Calculated properties

According to HSE06, YWN3 (C2/c) has a theoretical VBM–CBM gap of 3.38 eV.
According to HSE06, double perovskite Ca2GaNbO6 has a theoretical VBM–CBM gap of 5.36 eV.
At the HSE06+D3 level, ZnBi2S4 (P-3m1) shows a theoretical VBM–CBM gap of 0.87 eV.
According to MS1, ordered In3P0.5Sb1.5Bi (Cm) (+3% uniaxial strain along [001], other dimensions held) has a theoretical VBM–CBM gap of 0.00 eV.
According to HSE06, Mg2GaSbN4 (Pmn21) has a theoretical VBM–CBM gap of 2.69 eV.
At the r2SCAN level, Ba2Ag2Te2Se (C2/m) shows a theoretical VBM–CBM gap of 1.55 eV.
According to r2SCAN, YRu3B2 (P6/mmm) has a theoretical VBM–CBM gap of 0.00 eV. Experimentally, it has a band gap of 0 eV (a metal, no gap).
According to HSE06, a randomly substituted solid solution of Cd0.944Pb0.056Se (P63mc) has a theoretical VBM–CBM gap of 1.39 eV.
At the HSE06 level, MgNiGe2O6 (C2/c) shows a theoretical VBM–CBM gap of 4.09 eV.
At the HSE06 level, Rb2AmCl6 (I4/m) shows a theoretical VBM–CBM gap of 1.82 eV.
At the r2SCAN level, Y2ZnIn (P4/mmm) shows a theoretical VBM–CBM gap of 0.00 eV.
At the r2SCAN+U level, La2MnFeO6 (P-1) shows a theoretical VBM–CBM gap of 0.60 eV.